When cesium mercury bromide (Cs2HgBr) (Cmcm, no. 63) is calculated with r2SCAN+rVV10, the energy above hull is 53 meV/atom, the cohesive energy is 2.04 eV/atom, the states at Fermi level is 0.49 per eV per atom, the unenhanced Sommerfeld coefficient is 4.64 mJ/(mol K²), the density is 4.72 g/cm³ and the formation energy with spin-orbit coupling is -1.109 eV/atom.
When scandium titanium zinc nitride (Sc2TiZnN) (P4/mmm, no. 123) (ε_[001] = -3%, uniaxial) is calculated with PBEsol+DMFT, the electronic heat capacity coefficient γ is 7.285 mJ/(mol K²).
We ran r2SCAN, harmonic on BaTi4O9 (Pmmn) and found that its ratio of the lowest phonon gap's upper edge to its lower (1 if there is no gap) by r2SCAN is 1, its zero-point energy by r2SCAN is 68.4 meV per atom and its vibrational entropy at 298 K by r2SCAN is 272 J/(mol K).
When intermetallic TiNi4Cu (F-43m, no. 216) (at p = 10 GPa) is calculated with PBEsol+DMFT, the electronic heat capacity coefficient γ is 11.526 mJ/(mol K²).
Experimentally, BaB6 (Pm-3m) has a density of 4.36 g/cm³ (cubic, 289 K). When barium hexaboride (BaB6) (Pm-3m, no. 221) is calculated with DFT (r2SCAN), the energy above hull is 0.0 meV/atom, the cohesive energy is 6.10 eV/atom, the states at Fermi level is 0.01 per eV per atom, the unenhanced Sommerfeld coefficient is 0.14 mJ/(mol K²) and the density is 4.32 g/cm³.
We ran DFT (r2SCAN) on intermetallic TiFe6Ga6 (Immm, no. 71) and found that its energy above hull is 0.0 meV/atom, its cohesive energy is 4.04 eV/atom, its states at Fermi level is 0.42 per eV per atom, its unenhanced Sommerfeld coefficient is 13.0 mJ/(mol K²) and its density is 7.48 g/cm³.
We ran DFT (r2SCAN) on intermetallic Y4ZnGa3 (Pmm2, no. 25) and found that its energy above hull is 22 meV/atom, its cohesive energy is 3.96 eV/atom, its states at Fermi level is 0.67 per eV per atom, its unenhanced Sommerfeld coefficient is 12.64 mJ/(mol K²) and its density is 5.48 g/cm³.
We ran DFT (r2SCAN) on lanthanum magnesium ruthenium oxide (La2MgRuO6) (R-3, no. 148) and found that its isochoric heat capacity (50 K) is 37 J/(mol K), its isochoric heat capacity (100 K) is 89 J/(mol K), its isochoric heat capacity (200 K) is 163 J/(mol K), its isochoric heat capacity (298 K) is 200 J/(mol K), its isochoric heat capacity (600 K) is 235 J/(mol K) and its isochoric heat capacity (1000 K) is 244 J/(mol K).
When intermetallic PdCu2Au (P4/mmm, no. 123) is calculated with DFT (r2SCAN), the energy above hull is 0.0 meV/atom, the cohesive energy is 3.96 eV/atom, the states at Fermi level is 0.26 per eV per atom, the unenhanced Sommerfeld coefficient is 2.40 mJ/(mol K²), the density is 12.91 g/cm³ and the formation energy with spin-orbit coupling is -0.144 eV/atom.
We ran PBEsol+DMFT on V2Sn3Te10 (C2/m) and found that its electronic heat capacity coefficient γ is 34.19 mJ/(mol K²).
When V2Fe2Co (Cmc21) is calculated with DFT (r2SCAN), the energy above hull is 220 meV/atom, the cohesive energy is 4.62 eV/atom, the states at Fermi level is 0.81 per eV per atom, the unenhanced Sommerfeld coefficient is 9.50 mJ/(mol K²) and the density is 7.51 g/cm³.
We ran r2SCAN+rVV10 on amorphous Hf66Al23Mg11 oxide (remark: a learned potential made the glass) and found that its vibrational entropy at 300 K is 2.23 k_B per atom and its zero-point energy is 72.7 meV/atom.
In the lab, Ni3In (P63/mmc) shows a Sommerfeld coefficient of 51.6 mJ/(mol K²) (with the phonons' share taken from Ni₃Sn, at a low temperature, from the heat capacity, on a sintered polycrystal). When hexagonal Ni3In (uniaxially strained by -2.4% along [0001], zero transverse strain) is calculated with PBEsol+DMFT, the electronic heat capacity coefficient γ is 27.120 mJ/(mol K²).
When amorphous Co34P25Fe23Ta18 is calculated with DFT (r2SCAN) (remark: a learned potential made the glass), the vibrational entropy at 300 K is 3.45 k_B per atom and the zero-point energy is 40.4 meV/atom.
When zirconium tin carbide MAX phase (Zr2SnC) (element: C) is calculated with a learned potential, harmonic, on a structure that the potential relaxed and DFT didn't, the ratio of the lowest phonon gap's upper edge to its lower (1 if there is no gap) by a learned potential is 1.98, the zero-point energy by a learned potential is 49.5 meV per atom, the vibrational entropy at 298 K by a learned potential is 104.8 J/(mol K), the mean frequency of C's vibrations by a learned potential is 548 cm⁻¹ and the root-mean-square displacement of C along one axis at 298 K by a learned potential is 0.065 Å.
We ran DFT (r2SCAN) on LaRhPdSnSb (P4/nmm, no. 129) and found that its energy above hull is 33 meV/atom, its cohesive energy is 4.78 eV/atom, its states at Fermi level is 0.49 per eV per atom, its unenhanced Sommerfeld coefficient is 5.80 mJ/(mol K²), its density is 8.83 g/cm³ and its formation energy with spin-orbit coupling is -0.919 eV/atom.
When intermetallic ZnAl2 (I4/mmm, no. 139) is calculated with DFT (r2SCAN), the energy above hull is 31 meV/atom, the cohesive energy is 2.85 eV/atom, the states at Fermi level is 0.36 per eV per atom, the unenhanced Sommerfeld coefficient is 2.52 mJ/(mol K²) and the density is 4.27 g/cm³.
We ran r2SCAN+rVV10 on ordered Hg0.2Cd0.8S (R3m, no. 160) and found that its vibrational entropy (50 K) is 16.8 J/(mol K), its vibrational entropy (100 K) is 33.4 J/(mol K), its vibrational entropy (200 K) is 59.4 J/(mol K), its vibrational entropy (298 K) is 77.2 J/(mol K), its vibrational entropy (600 K) is 110.6 J/(mol K) and its vibrational entropy (1000 K) is 135.8 J/(mol K).
We ran DFT (r2SCAN) on VRu (Pmma) and found that its energy above hull is 6 meV/atom, its cohesive energy is 5.81 eV/atom, its states at Fermi level is 0.44 per eV per atom, its unenhanced Sommerfeld coefficient is 2.08 mJ/(mol K²) and its density is 9.40 g/cm³.
When scandium hafnium silicide (ScHf3Si4) (Pm, no. 6) is calculated with DFT (r2SCAN), the energy above hull is 13 meV/atom, the cohesive energy is 6.07 eV/atom, the states at Fermi level is 0.41 per eV per atom, the unenhanced Sommerfeld coefficient is 7.68 mJ/(mol K²), the density is 8.40 g/cm³ and the formation energy with spin-orbit coupling is -0.848 eV/atom.
When CuP2Se6 (C2/c) is calculated with r2SCAN+rVV10, the energy above hull is 62 meV/atom, the cohesive energy is 3.08 eV/atom, the states at Fermi level is 0.42 per eV per atom, the unenhanced Sommerfeld coefficient is 9.00 mJ/(mol K²) and the density is 4.60 g/cm³.
We ran PBEsol+DMFT on NbRuCoAl (F-43m) and found that its electronic heat capacity coefficient γ is 18.868 mJ/(mol K²).
We ran DFT (r2SCAN) on ordered LaGa2.5Al1.5 (Ibam, no. 72) and found that its energy above hull is 37 meV/atom, its cohesive energy is 3.80 eV/atom, its states at Fermi level is 0.34 per eV per atom, its unenhanced Sommerfeld coefficient is 4.05 mJ/(mol K²) and its density is 5.69 g/cm³.
We ran PBEsol+DMFT on intermetallic NbAg2 (Immm, no. 71) and found that its electronic heat capacity coefficient γ is 4.893 mJ/(mol K²).